Mg4PdZn (I422, No. 97) by DFT (r2SCAN) → N(E_F) 0.37 per eV per atom
Fe6SnGe (P4/mmm, No. 123) by DFT-PBEsol → net magnetic moment μ 1.6 μB/atom
Ba3Sr3Ag4 (Amm2, No. 38) by DFT (r2SCAN) → N(E_F) 0.69 per eV per atom
VCoGa5 (P4/mmm) by r²SCAN + SOC → V orbital magnetic moment (spin quantization axis along a) -0.024 Bohr magnetons
LiCuGa2Te4 (I-4, No. 82) by hybrid DFT (HSE06) → mean atomic volume 29 Å3/atom
Ti4ON3 (Pm-3m) by DFT (r2SCAN) → bulk modulus K 284 GPa
AgCO3 (C2/c, No. 15), temp. 300 K by DFT (r2SCAN) → lattice thermal conductivity along the a axis within a single 100 nm grain 2.4 W/(m·K)
BaSr5Te6 (C2/m), holes by r²SCAN + SOC → thermopower at 600 K for a doping level of 1e+18 cm⁻³ 563 μV/K, thermopower at 600 K for a doping level of 1e+19 cm⁻³ 366 μV/K, thermopower at 600 K for a doping level of 1e+20 cm⁻³ 181 μV/K, thermopower at 600 K for a doping level of 1e+21 cm⁻³ 59 μV/K
In4AsSb3 (P3m1, No. 156) by hybrid DFT (HSE06) → E_f -0.2 eV/atom
Ca2AgCuS4 (C2/m, No. 12) by DFT-PBEsol (remark: without LO-TO splitting) → top zone-centre optical mode 316 cm⁻¹
Mg3ZnO4 (Pm-3m, No. 221) by DFT (r2SCAN) → elastic shear modulus 119 GPa, elastic modulus (E) 290 GPa, lateral contraction ratio ν 0.22, ρ 4.46 g/cc, bulk modulus B 173 GPa, universal anisotropy 0.19
Cd3O2(SO4) (P-1, No. 2) by r²SCAN shifted to the HSE06 gap → direct absorption onset at α = 1 μm⁻¹ 3.37 eV, calculated E_onset − E_g 0.21 eV, direct absorption onset at α = 10 μm⁻¹ 4.80 eV, 589 nm absorption coefficient due to k-conserving transitions 0.00 per μm, η_max of an ideal 0.5 μm thick solar cell (direct transitions only) 1.6 %
Sn3Ge2Si7 (Cm, No. 8), +2.4% [001] uniaxial strain by DFT (r2SCAN) → mean atomic volume 24 Å3/atom
Li3Pd2Sn (Fddd, No. 70) by DFT (r2SCAN) → interband imaginary permittivity ε″ at 0.5 eV 48, interband imaginary permittivity ε″ at 0.75 eV 34, interband imaginary permittivity ε″ at 1 eV 29, interband imaginary permittivity ε″ at 1.25 eV 20, interband imaginary permittivity ε″ at 1.5 eV 13, interband imaginary permittivity ε″ at 2 eV 13
La3Mg2Pt3 (P6_3/mcm, No. 193) by DFT (r2SCAN) → interband imaginary permittivity ε″ at 3 eV 11, interband imaginary permittivity ε″ at 5 eV 7.3
RbAu3Se2 (P-3m1, No. 164) by SCAN → mean atomic volume 29 Å3/atom; vs experiment: volume = 28.17 Å³/atom (diffraction)
NbAsP (C2/m, No. 12) by PET-OMAD-S (machine-learned potential) → arithmetic mean of the Voigt and Reuss shear moduli 75.98 GPa, isotropic Young's modulus in the Voigt–Reuss–Hill (VRH) scheme 191.0 GPa, ν_H 0.257, longitudinal sound speed in the polycrystalline material 5.956 km/s, polycrystalline shear wave velocity 3.408 km/s, Debye temperature Θ_D from the average sound velocity 439.9 K
Pd3Al2 (I4/mmm, No. 139) by PET-OMat-S (machine-learned potential) → mean atomic volume 15 Å3/atom
BiSc4Te3 (I4/mmm, No. 139) by DFT (r2SCAN) → ρ 6.19 g/cc, formation energy ΔE_cp relative to the most competing phases 60 meV atom⁻¹, E_coh 4.32 eV/atom, DOS at E_F 0.64 per eV per atom
BaAgAlSn2 (I-4m2, No. 119) by DFT (r2SCAN) → interband imaginary permittivity ε″ at 3 eV 15, interband imaginary permittivity ε″ at 5 eV 5.5
CaLa6Sc (P4/mmm) by DFT (r2SCAN) → E_f 0.0 eV/atom
Ba3Sc2O7 (I4/mmm, No. 139), Li_i^{×}, 60-atom cell, μ_i = μ_i(pure element) by hybrid DFT (HSE06) (remark: doubtful: it includes the strain energy of another functional's geometry) → E_f -3.0 eV
Ag2Au3Sb (Cmmm, No. 65) by DFT (r2SCAN) → single-crystal elastic constant C11 135 GPa, single-crystal elastic constant C12 94.6 GPa, single-crystal elastic constant C13 108 GPa, single-crystal elastic constant C22 123 GPa, single-crystal elastic constant C23 100 GPa, single-crystal elastic constant C33 134 GPa
Sr2Ga3Si2 (C2/m, No. 12) by DFT (r2SCAN) → n(Ga 4s) per atom summed over filled states 1.3, gallium 4s band centre (filled states only, Fermi level at zero) -6.17 eV, n(Ga 4p) per atom summed over filled states 2.3, gallium 4p band centre (filled states only, Fermi level at zero) -3.11 eV, n(Si 3p) per atom summed over filled states 3.1, silicon 3p band centre (filled states only, Fermi level at zero) -3.54 eV